Calculated properties

r2SCAN predicts that the L21 LaAg2In (1 1 1) surface (terminated by half a layer of Ag, with In beneath) has a vacuum work function of 4.09 eV.
r2SCAN predicts that the Co4Ni (0 0 1) surface in Immm, No. 71 (6.1 Å thick layer) has a vacuum work function of 4.50 eV.
r2SCAN predicts that the TiVMoCo (1 1 0) surface in F-43m, No. 216 (4.2 Å thick layer) has a vacuum work function of 4.25 eV.
r2SCAN gives the hexagonal FeSn (30-31) surface a vacuum work function of 4.29 eV. In experiments on FeSn (hexagonal kagome (alternating Fe3Sn and Sn2 layers), P6/mmm), the work function is 4.1 eV (film, (0001) face, secondary electron cut-off photoemission).
r2SCAN predicts that the (11-26) surface of Ca3Cu2Al7 in R-3m has a vacuum work function of 3.55 eV.
r²SCAN+rVV10 predicts that the Ba2SnTe5 (0 1 1) surface in Pnma, No. 62 (terminated by 0.5 Te (out of 2 Te), with Ba, 1.5 Te (out of 2 Te) and Te beneath) has a vacuum work function of 3.86 eV.
r2SCAN gives the Chevrel-phase KMo6S8 (10-11) surface (terminated by half a layer of K, with S beneath) a vacuum work function of 4.11 eV.
r2SCAN predicts that the ThTc2Si2 (0 0 1) surface in I4/mmm, No. 139 has a vacuum work function of 2.78 eV.
r2SCAN gives the CuTi2S4 (01-12) surface in R-3m, No. 166 (S-terminated, with S and Cu beneath) a vacuum work function of 4.86 eV.
r2SCAN predicts that the Sr2Ni (2 0 1) surface in C2/m, No. 12 has a vacuum work function of 2.47 eV.
r2SCAN predicts that the Y8Al (1 1 0) surface in I4/mmm, No. 139 (7.4 Å thick layer) has a vacuum work function of 3.03 eV.
optB88-vdW gives the (10-10) surface of Ba2IrNiZn6 in R-3m (7.6 Å film) a vacuum work function of 2.24 eV.